{"formula": "a-InGeSe (atomic ratio In:Ge:Se = 17:23:60)", "xc": "r2SCAN+rVV10", "remark": "a learned potential made the glass", "vibrational entropy at 300 K [k_B per atom]": 4.93, "zero-point energy [meV/atom]": 25.7}
{"formula": "hexagonal AuTi4SiN2", "sg": "No. 187", "xc": "PBEsol+DMFT", "electronic heat capacity coefficient γ [mJ/(mol K²)]": 10.032}
{"formula": "tetragonal RuLaBN", "sg": "No. 129", "xc": "PBEsol+DMFT", "electronic heat capacity coefficient γ [mJ/(mol K²)]": 5.088}
{"formula": "a-Zn15.3Ge10.9W7.3In2.9O63.5", "xc": "r2SCAN+rVV10", "remark": "a learned potential made the glass", "vibrational entropy at 300 K [k_B per atom]": 2.59, "zero-point energy [meV/atom]": 70.0}
{"formula": "PtAg6Au", "sg": "P4/mmm", "xc": "r²SCAN", "energy above hull [meV/atom]": 7, "cohesive energy [eV/atom]": 3.34, "states at Fermi level [per eV per atom]": 0.22, "unenhanced Sommerfeld coefficient [mJ/(mol K²)]": 4.08, "density [g/cm³]": 12.73, "formation energy with spin-orbit coupling [eV/atom]": -0.036}
{"formula": "rhombohedral Fe4CuLa3Sr2O15", "sg": "No. 166", "xc": "r2SCAN+U", "energy above hull [meV/atom]": 17, "states at Fermi level [per eV per atom]": 0.09, "unenhanced Sommerfeld coefficient [mJ/(mol K²)]": 5.0, "density [g/cm³]": 6.37}
{"formula": "tetragonal Fe3Sm2Si5", "sg": "No. 128", "xc": "r²SCAN", "energy above hull [meV/atom]": 22, "states at Fermi level [per eV per atom]": 0.22, "unenhanced Sommerfeld coefficient [mJ/(mol K²)]": 5.2, "density [g/cm³]": 6.65, "net moment without 4f moments [μB per formula unit]": 0.00}
{"formula": "tetragonal Pt12FeMg3", "sg": "No. 123", "xc": "r²SCAN", "energy above hull [meV/atom]": 1, "cohesive energy [eV/atom]": 5.42, "states at Fermi level [per eV per atom]": 0.82, "unenhanced Sommerfeld coefficient [mJ/(mol K²)]": 30.9, "density [g/cm³]": 17.05, "formation energy with spin-orbit coupling [eV/atom]": -0.520}
{"formula": "rhombohedral NiSe", "sg": "No. 166", "xc": "r2SCAN+rVV10", "energy above hull [meV/atom]": 65, "cohesive energy [eV/atom]": 4.10, "states at Fermi level [per eV per atom]": 0.74, "unenhanced Sommerfeld coefficient [mJ/(mol K²)]": 3.50, "density [g/cm³]": 6.45, "experiment": "NiSe (phase not stated): cohesive energy 728 kJ/mol (heats of formation), density 7.2 g/cm³ (300 K)"}
{"formula": "orthorhombic AlTh2Si2", "sg": "No. 71", "xc": "r²SCAN", "energy above hull [meV/atom]": 0.0, "cohesive energy [eV/atom]": 5.62, "states at Fermi level [per eV per atom]": 0.50, "unenhanced Sommerfeld coefficient [mJ/(mol K²)]": 5.95, "density [g/cm³]": 8.13, "formation energy with spin-orbit coupling [eV/atom]": -0.670}
{"formula": "a-La–Al–O–N (22.5 at.% La, 20.8 at.% Al, 40.3 at.% O and 16.4 at.% N)", "xc": "r2SCAN+rVV10", "remark": "a learned potential made the glass", "vibrational entropy at 300 K [k_B per atom]": 2.48, "zero-point energy [meV/atom]": 68.6}
{"formula": "RbCoSe2", "sg": "C2/c", "xc": "PBEsol+DMFT", "electronic heat capacity coefficient γ [mJ/(mol K²)]": 15.856}
{"formula": "cubic Ac3CsF10", "sg": "No. 225", "xc": "r²SCAN", "vibrational entropy (50 K) [J/(mol K)]": 67, "vibrational entropy (100 K) [J/(mol K)]": 175, "vibrational entropy (200 K) [J/(mol K)]": 350, "vibrational entropy (298 K) [J/(mol K)]": 473, "vibrational entropy (600 K) [J/(mol K)]": 706, "vibrational entropy (1000 K) [J/(mol K)]": 882}
{"formula": "Ta4NiIr", "sg": "I422", "xc": "r²SCAN", "energy above hull [meV/atom]": 77, "cohesive energy [eV/atom]": 7.65, "states at Fermi level [per eV per atom]": 0.88, "unenhanced Sommerfeld coefficient [mJ/(mol K²)]": 12.54, "density [g/cm³]": 16.44, "formation energy with spin-orbit coupling [eV/atom]": -0.399}
{"formula": "tetragonal CoFeMn2C4", "sg": "No. 82", "case": "-1.2% [001] uniaxial strain", "xc": "PBEsol+DMFT", "electronic heat capacity coefficient γ [mJ/(mol K²)]": 31.800}
{"formula": "cubic SnCa6O8", "sg": "No. 225", "xc": "r²SCAN", "isochoric heat capacity (50 K) [J/(mol K)]": 28, "isochoric heat capacity (100 K) [J/(mol K)]": 116, "isochoric heat capacity (200 K) [J/(mol K)]": 249, "isochoric heat capacity (298 K) [J/(mol K)]": 306, "isochoric heat capacity (600 K) [J/(mol K)]": 356, "isochoric heat capacity (1000 K) [J/(mol K)]": 368}
{"formula": "SrH2", "sg": "Fm-3m", "xc": "PBEsol", "mean linear thermal expansion coefficient at 300 K [10⁻⁶/K]": 12.22, "mean Grüneisen parameter at 300 K": 0.978, "heat capacity at constant pressure at 300 K [J/(mol K)]": 42.36, "entropy at 298.15 K [J/(mol K)]": 48.06, "experiment": "SrH2 (Pnma): heat capacity 9.61 cal/(mol K) (298.15 K), standard entropy 54 J/(mol K) (298 K)"}
{"formula": "Ti6WAl5", "sg": "Cmmm", "xc": "r²SCAN", "energy above hull [meV/atom]": 40, "cohesive energy [eV/atom]": 4.86, "states at Fermi level [per eV per atom]": 0.86, "unenhanced Sommerfeld coefficient [mJ/(mol K²)]": 24.2, "density [g/cm³]": 5.22, "formation energy with spin-orbit coupling [eV/atom]": -0.351}
{"formula": "YPd4Cu2Ga", "sg": "R-3m", "xc": "PBEsol+DMFT", "electronic heat capacity coefficient γ [mJ/(mol K²)]": 8.216}
{"formula": "tetragonal Ag2BaSb2", "sg": "No. 129", "xc": "r2SCAN+rVV10", "energy above hull [meV/atom]": 6, "cohesive energy [eV/atom]": 3.41, "states at Fermi level [per eV per atom]": 0.33, "unenhanced Sommerfeld coefficient [mJ/(mol K²)]": 3.85, "density [g/cm³]": 7.39, "formation energy with spin-orbit coupling [eV/atom]": -0.578}
{"formula": "Gd2O3", "sg": "R-3c", "xc": "r²SCAN", "isochoric heat capacity (50 K) [J/(mol K)]": 21.5, "isochoric heat capacity (100 K) [J/(mol K)]": 50.5, "isochoric heat capacity (200 K) [J/(mol K)]": 88.5, "isochoric heat capacity (298 K) [J/(mol K)]": 105.0, "isochoric heat capacity (600 K) [J/(mol K)]": 119.0, "isochoric heat capacity (1000 K) [J/(mol K)]": 122.5, "experiment": "Gd2O3 (Ia-3): heat capacity 106 J/(mol K) (298.15 K, low-temperature calorimetry)"}
{"formula": "cubic RhEuNaH6", "sg": "No. 216", "xc": "r²SCAN", "energy above hull [meV/atom]": 0.0, "cohesive energy [eV/atom]": 3.10, "states at Fermi level [per eV per atom]": 0.15, "unenhanced Sommerfeld coefficient [mJ/(mol K²)]": 3.15, "density [g/cm³]": 4.78}
{"formula": "monoclinic Sn4Ag2La3", "sg": "No. 12", "xc": "r²SCAN", "energy above hull [meV/atom]": 22, "cohesive energy [eV/atom]": 4.11, "states at Fermi level [per eV per atom]": 0.38, "unenhanced Sommerfeld coefficient [mJ/(mol K²)]": 8.10, "density [g/cm³]": 7.28, "formation energy with spin-orbit coupling [eV/atom]": -0.714}
{"formula": "triclinic Al7Ag", "sg": "No. 2", "xc": "r²SCAN", "energy above hull [meV/atom]": 40, "cohesive energy [eV/atom]": 3.47, "states at Fermi level [per eV per atom]": 0.36, "unenhanced Sommerfeld coefficient [mJ/(mol K²)]": 6.80, "density [g/cm³]": 3.81}
{"formula": "orthorhombic GaCa2Sr", "sg": "No. 62", "xc": "r²SCAN", "energy above hull [meV/atom]": 30, "cohesive energy [eV/atom]": 2.48, "states at Fermi level [per eV per atom]": 0.47, "unenhanced Sommerfeld coefficient [mJ/(mol K²)]": 4.40, "density [g/cm³]": 2.75}
{"formula": "tetragonal NbTi", "sg": "No. 129", "xc": "r²SCAN", "energy above hull [meV/atom]": 45, "cohesive energy [eV/atom]": 5.51, "states at Fermi level [per eV per atom]": 1.31, "unenhanced Sommerfeld coefficient [mJ/(mol K²)]": 6.20, "density [g/cm³]": 6.59, "experiment": "Ti0.5Nb0.5 (alloy, Im-3m): Sommerfeld coefficient 10.66 mJ/(mol K²) (low-temperature specific heat)"}
{"formula": "tetragonal InNi2IrB", "sg": "No. 123", "xc": "PBEsol+DMFT", "electronic heat capacity coefficient γ [mJ/(mol K²)]": 7.620}
{"formula": "rhombohedral Ni2Co3", "sg": "No. 166", "xc": "r²SCAN", "energy above hull [meV/atom]": 31, "cohesive energy [eV/atom]": 4.69, "states at Fermi level [per eV per atom]": 0.89, "unenhanced Sommerfeld coefficient [mJ/(mol K²)]": 10.50, "density [g/cm³]": 9.17}
{"formula": "orthorhombic Al3NiHf", "sg": "No. 62", "xc": "r²SCAN", "energy above hull [meV/atom]": 72, "cohesive energy [eV/atom]": 4.89, "states at Fermi level [per eV per atom]": 0.36, "unenhanced Sommerfeld coefficient [mJ/(mol K²)]": 4.25, "density [g/cm³]": 6.78, "formation energy with spin-orbit coupling [eV/atom]": -0.530}
{"formula": "Ni5Ir", "sg": "Amm2", "xc": "r²SCAN", "energy above hull [meV/atom]": 61, "cohesive energy [eV/atom]": 5.01, "states at Fermi level [per eV per atom]": 1.26, "unenhanced Sommerfeld coefficient [mJ/(mol K²)]": 17.76, "density [g/cm³]": 11.85, "formation energy with spin-orbit coupling [eV/atom]": 0.048}
{"formula": "hexagonal Zn3Ag", "sg": "No. 187", "xc": "r²SCAN", "energy above hull [meV/atom]": 19, "cohesive energy [eV/atom]": 1.84, "states at Fermi level [per eV per atom]": 0.23, "unenhanced Sommerfeld coefficient [mJ/(mol K²)]": 2.16, "density [g/cm³]": 8.42}
{"formula": "TaW2Mo", "sg": "C2/m", "xc": "PBEsol+DMFT", "electronic heat capacity coefficient γ [mJ/(mol K²)]": 3.356}